[DFT (r2SCAN)] tetragonal AgSc2CSn (space group No. 123), at the lattice parameters of MgSc2CSn: elastic stiffness coefficient c33 = 189.6 GPa, elastic stiffness coefficient c44 = 48.62 GPa, ν_H = 0.264, polycrystalline P-wave velocity = 5.439 km/s, transverse sound velocity v_t of the polycrystalline aggregate = 3.081 km/s, Θ_D (elastic) = 388.3 K
[OFR2] ZnTe (space group F-43m): elastic stiffness coefficient c33 = 70.0 GPa, elastic stiffness coefficient c44 = 33.1 GPa, elastic stiffness coefficient c66 = 33.1 GPa [measured: C44 31.2 GPa (300 K)]
[DFT (PBEsol)] half-Heusler TiNiSn (space group No. 216): elastic stiffness coefficient c33 = 246 GPa, elastic stiffness coefficient c44 = 71.0 GPa, elastic stiffness coefficient c66 = 71.0 GPa
[vdW-DF3-opt2] cubic CaB6 (space group No. 221): elastic stiffness coefficient c33 = 443 GPa, elastic stiffness coefficient c44 = 39.6 GPa, elastic stiffness coefficient c66 = 39.6 GPa
[r2SCAN+D4] rutile MnF2: elastic stiffness coefficient c33 = 171 GPa, elastic stiffness coefficient c44 = 28.2 GPa, elastic stiffness coefficient c66 = 73.7 GPa [measured: C33 162.8 GPa (rutile, single crystal, ultrasonic light diffraction), C44 31.85 GPa (rutile, single crystal, 300 K, ultrasonic velocity), C66 69.7 GPa (295 K, average of earlier room-temperature measurements)]
[revPBE+D3] orthorhombic Fe7C3 (space group No. 62): elastic stiffness coefficient c33 = 453 GPa, elastic stiffness coefficient c44 = 123 GPa, elastic stiffness coefficient c66 = 73.1 GPa